Computed values

1. Lu2SiO5 [P21/c], interstitial H, in the growth that favours it most: r2SCAN with HSE06 band edges formation energy in the +1 charge state with the Fermi level at the valence band maximum -1.89 eV, formation energy in the -1 charge state with the Fermi level at the valence band maximum 6.25 eV
2. ErNiC2 [Amm2]: DFT (r2SCAN) nickel electric field gradient (V_zz) -0.80 ×10²¹ V/m², electric field gradient asymmetry η at the nickel nucleus 0.22, absolute value of the nuclear quadrupole coupling constant of nickel 3.13 MHz, highest zero-field quadrupole resonance frequency of the Ni nuclei 1.58 MHz, carbon electric field gradient (V_zz) -2.69 ×10²¹ V/m², electric field gradient asymmetry η at the carbon nucleus 0.25
3. tetragonal O6P4S4 [I-4c2]: r2SCAN+rVV10 formation energy relative to the convex hull 29 meV per atom, cohesion energy 4.47 eV atom⁻¹, mass per unit volume 2.18 g/cm3
4. monoclinic GeO6Ta2 [Cc], O self-interstitial (O_i): hybrid DFT (HSE06) (2+/0) CTL above the VBM 1.18 eV, (2+/0) CTL below the CBM 2.12 eV, (0/2-) CTL above the VBM 2.34 eV, (0/2-) CTL below the CBM 0.96 eV
5. nalipoite (Li2NaO4P), p-type conduction: r2SCAN + SOC (remark: The holes are so heavy that they may hop rather than move in bands, which the calculation assumes) Seebeck coefficient at 300 K and a carrier concentration of 1e+18 cm⁻³ 769 uV/K, Seebeck coefficient at 300 K and a carrier concentration of 1e+19 cm⁻³ 571 uV/K, Seebeck coefficient at 300 K and a carrier concentration of 1e+20 cm⁻³ 373 uV/K, Seebeck coefficient at 300 K and a carrier concentration of 1e+21 cm⁻³ 180 uV/K
6. monoclinic HoN3O9 [P21/c]: r2SCAN+rVV10 electron effective mass along b 2.5 m₀, m_e* (2° from [001]) 3.3 m₀, effective electron mass at 2° to the a* axis 18 m₀
7. monoclinic AgGaOS [P21/c], p-type conduction: HSE06 + SOC Seebeck coefficient at 600 K and a carrier concentration of 1e+18 cm⁻³ 773 uV/K, Seebeck coefficient at 600 K and a carrier concentration of 1e+19 cm⁻³ 574 uV/K, Seebeck coefficient at 600 K and a carrier concentration of 1e+20 cm⁻³ 376 uV/K, Seebeck coefficient at 600 K and a carrier concentration of 1e+21 cm⁻³ 179 uV/K
8. wolframite-type nickel molybdate, (010) slab: DFT (r2SCAN) surface ionization energy 6.40 eV
9. cubic Cu7O12Sr [Im-3], (110) slab: DFT (r2SCAN) H2O adsorption energy (r2SCAN) -0.97 eV, NH3 adsorption energy (r2SCAN) -1.13 eV, adsorption energy of H2O relative to that of NH3 at the r²SCAN level 0.166 eV
10. monoclinic As3SnTe6 [P21/m]: r2SCAN+rVV10 mean Bader charge on tin atoms 0.75 e, mean Bader charge on arsenic atoms 0.15 e, mean Bader charge on tellurium atoms -0.20 e
11. monoclinic Ag3O8P2Rh [C2/m]: r2SCAN + SOC electrical conductivity per relaxation time σ/τ of the undoped material in its most conductive direction at 900 K 0.00089 ×10¹⁸ per Ω m s, second-largest principal value of intrinsic σ/τ at 900 K 0.00044 ×10¹⁸ per Ω m s, undoped electrical conductivity over relaxation time along the third principal axis at 900 K 0.00026 ×10¹⁸ per Ω m s
12. monoclinic C12Gd8Rh5 [C2/m]: DFT (r2SCAN) logarithmic volume derivative of the magnetic moment 0.05, modulus of hydrostatic compression 110 GPa
13. LaNbSi3 [P63/mmc]: PBEsol with the coupling to phonons electronic specific heat coefficient γ 11.49 mJ/(mol K²)
14. Al0.9375Ga0.0625P/AlAs0.3125P0.6875 heterostructure grown on GaP(110): HSE06 + SOC conduction band lineup (AlAs0.3125P0.6875 measured from Al0.9375Ga0.0625P) -0.049 eV, valence band lineup (Al0.9375Ga0.0625P measured from AlAs0.3125P0.6875) -0.268 eV, calculated E_g(Al0.9375Ga0.0625P) 2.192 eV, calculated E_g(AlAs0.3125P0.6875) 1.875 eV
15. HfNbZn2 [P4/mmm]: DFT (r2SCAN) electronic density of states at the Fermi level N(E_F) 0.51 per eV per atom
16. orthorhombic B3CoNb [Cmcm]: DFT (r2SCAN) absolute value of the nuclear quadrupole coupling constant of cobalt 28.5 MHz, highest zero-field quadrupole resonance frequency of the Co nuclei 6.06 MHz
17. tetragonal Au2Cu2Mg2ScZr [P-4m2]: DFT (r2SCAN) calculated VBM–CBM gap 0.00 eV
18. trigonal Br6KNpRb [P-31c]: r2SCAN+U magnitude of m_s(Np) with SOC 2.84 Bohr magnetons, net spin moment μ_S from a spin-orbit calculation 2.88 μB per formula unit
19. tetragonal Ca2MgPd2 [P4/mbm]: DFT (r2SCAN) reflectance at 450 nm 48 %, reflectance at 550 nm 63 %, reflectance at 633 nm 67 %, reflectance at 650 nm 68 %
20. orthorhombic hafnium germanate [P21212]: DFT (r2SCAN) average volume per atom 10.7 A^3/atom; vs expt.: HfGeO4 (I41/a): volume 10.34 Å³/atom (diffraction)
21. hexagonal Fe5Zr [P6/mmm]: DFT (r2SCAN) hyperbolic bandwidth 0.00 eV, ⟨ε_2^inter⟩ (800–2500 nm) 38
22. triclinic CoO14S2Te2Y2 [P-1]: r2SCAN+U maximum phonon frequency 1204 1/cm, highest LO phonon frequency at Γ 1202 1/cm, centroid of the phonon DOS 426 1/cm, Debye temperature from the mean lattice vibrational frequency 818 K, width of the largest phonon bandgap 221 1/cm, zero-point vibrational energy 79.3 meV per atom
23. monoclinic AgCu2F8Sn [C2/m]: r2SCAN+U electronic density of states at the Fermi level N(E_F) 0.51 per eV per atom
24. monoclinic Cs2F10H4Ni [P21/c]: r2SCAN+U total magnetic moment per atom 0.00 μ_B/atom